Computed values

formula  space group  case  experiment  functional  result
Mg4TeSe3  P-43m  temperature: 300  -  Boltzmann equation in r²SCAN  r2SCAN direction-averaged lattice thermal conductivity κL at 300 K 14.84 W m-1 K-1; minimum over directions of the lattice thermal conductivity κl at 300 K from r2SCAN Boltzmann transport 14.84 W m-1 K-1; κph anisotropy ratio (max/min, 300 K, r2SCAN-BTE) 1.00; mean relative phonon linewidth at 300 K (BTE, r2SCAN) 0.70 %; wave-like tunneling fraction of the lattice thermal conductivity at 300 K from the Boltzmann transport equation with r2SCAN 1.00 %
Sr6ScAl(BO3)6  R-3  at 300 K  -  r²SCAN  median heat-carrier MFP 25 nm; κ-weighted median phonon speed 3.3 km/s; median phonon scattering time for heat-carrying modes 7.4 ps
Ba3 Co2 O9 Ru1  Cm  -  -  r²SCAN  AFM ordering temperature (TN) 51 K; magnetic transition temperature from mean-field theory (MFT) 119 K; Curie-Weiss temperature θCW -78 K; magnon bandwidth 59 meV; speed of the fastest magnons 9.8 km/s; lowest magnon propagation speed 4.6 km/s
Li3CaRu2Ga6  R3m  -  -  SOGGA  E_f -0.3 eV/atom
Bi3 Cu1 Gd5  P6_3/mcm  -  -  r²SCAN+rVV10  Bi 6s PDOS per atom integrated over occupied states 1.6; occupied Bi 6s band center relative to the Fermi level -11.31 eV; Bi 6p PDOS per atom integrated over occupied states 3.6; occupied Bi 6p band center relative to the Fermi level -2.88 eV
Ga1 P1 S3 Se1  P1  -  -  r²SCAN  electron Fröhlich parameter αe 1.26; electron-polaron binding energy Eb 44 meV; polaron-renormalized electron effective mass 1.2 m₀; valence-band Fröhlich constant 1.19; polaron binding energy for holes 42 meV; effective mass of the hole polaron 1.1 m₀
MgTe  F-43m  -  MgTe (P63mc): volume 33.00 Å³/atom (diffraction)  HSE06+D3  mean atomic volume 32 Å³ per atom
As4 Ge1 Rh10  R-3m  -  -  r²SCAN  (ρλ)_max (worst transport axis) 11.6 ×10⁻¹⁶ Ω m²
Sr(HSeO3)2 (strontium hydrogen selenite)  P-1  -  -  r²SCAN+SOC  r2SCAN band gap with spin-orbit coupling 4.78 eV
I4 Pb1 Sn1  C2/m  -  -  r²SCAN+rVV10  mean atomic volume 41 Å³ per atom
CaMgZn11  C2/m  -  -  r²SCAN  mean Bader atomic volume of calcium 14.0 Å³; mean Bader atomic volume of magnesium 5.8 Å³; mean Bader atomic volume of zinc 17.0 Å³
Pt3 Sn2  Cmcm  -  -  r²SCAN  E_f -0.5 eV/atom
Ge1 La2 Mg1 O6  R-3  (10-11) surface plane, terminated by a half-occupied layer of Mg over O, from the bulk band edges  -  r²SCAN  valence band maximum below the vacuum level 4.2 eV
La1 Na1 O4 Ti1  P4/nmm  (102) surface plane, terminated by Na over O  -  r²SCAN  calculated Eg(surface) 2.52 eV
Ca4SiN4  P21/c  at 300 K  -  r²SCAN  phonon thermal conductivity along the a axis 4.2 W m-1 K-1; LTC along the b-axis 3.2 W m-1 K-1; c-axis phonon thermal conductivity kph 2.9 W m-1 K-1
In6MoO12  R-3  Nb on Mo's site  -  HSE06  ε(+/−) − Ev 1.15 eV; Ec − ε(+/−) 2.52 eV